DFT (r2SCAN) predicts that trigonal Li<sub>2</sub>ZrF<sub>6</sub> has a volume of 10.9 Å³/atom. In experiments on it, the volume is 11.09 Å³/atom (diffraction).
r²SCAN+U predicts that Li<sub>2</sub>ZnSiO<sub>4</sub> (I-42m, no. 121) has a volume of 10.0 Å³/atom.
r²SCAN+D3(BJ) predicts that ordered Al<sub>0.5</sub>Ga<sub>0.5</sub>Sb (P-4m2, no. 115) has a volume of 28.8 Å³/atom.
r²SCAN+rVV10 predicts that double perovskite Sr<sub>2</sub>CoTeO<sub>6</sub> has a volume of 12.4 Å³/atom.
PET-OMat-S (machine-learned potential) gives W<sub>2</sub>N (I4<sub>1</sub>/amd, no. 141) a volume of 12.3 Å³/atom.
SevenNet-0 (machine-learned potential) predicts that cubic ReO<sub>3</sub> (-1% biaxial strain in the (111) plane) has a volume of 13.5 Å³/atom. As measured, unstrained ReO3 (Pm-3m) has a volume of 13.02 Å³/atom (diffraction).
MACE-MPA-0 (machine-learned potential) predicts that rock-salt LaTe (at 4.5 GPa) has a volume of 31.8 Å³/atom. In the lab, LaTe (Fm-3m) at ambient pressure shows a volume of 33.22 Å³/atom (diffraction).
DFT (r2SCAN) gives CsCeTa<sub>2</sub>O<sub>7</sub> (P4/mmm, no. 123) a volume of 15.7 Å³/atom.
r²SCAN+rVV10 predicts that CoTaTe (P4/nmm) has a volume of 19.8 Å³/atom.
DFT-PBEsol gives ordered SrTe<sub>0.25</sub>S<sub>0.75</sub> (Pm-3m, no. 221) a volume of 29.3 Å³/atom.
WC predicts that HfSiC<sub>2</sub> (P3m1, no. 156) has a volume of 13.1 Å³/atom.
r²SCAN+U gives MnH2F4 (Fdd2) a volume of 11.1 Å³/atom.